DFT results

1. Ca₂Au₅Al₃ [#36]: r²SCAN states at the Fermi level per eV per atom of its element (Ca 3d) 0.35, states at the Fermi level per eV per atom of its element (Au 5d) 0.074, states at the Fermi level per eV per atom of its element (Al 3p) 0.51
2. C₁₈H₂₀Cl₆N₂O₂Pt [#2]: r²SCAN+rVV10 shear modulus 5.1 GPa, Young's modulus 13.7 GPa, Poisson ratio 0.34, density 2.15 g/cm³, hydrostatic bulk modulus 12.8 GPa, universal anisotropy index 4.1
3. Rb₂BaGeTe₄ [#121]: r²SCAN+rVV10 volume 38.4 Å³ per atom
4. manganese aluminum boride MAB phase, -2.4% isotropic strain within the (100) plane: optB88-vdW density of states within about 0.2 eV of the Fermi level 0.565 states/eV per atom, spin polarisation near the Fermi level 6.23 %, largest spin moment on one atom 0.179 μB; vs experiment: unstrained Mn2AlB2 (Cmmm): ordered moment 0.71 μB (for Mn, 1.6 K, neutron powder diffraction)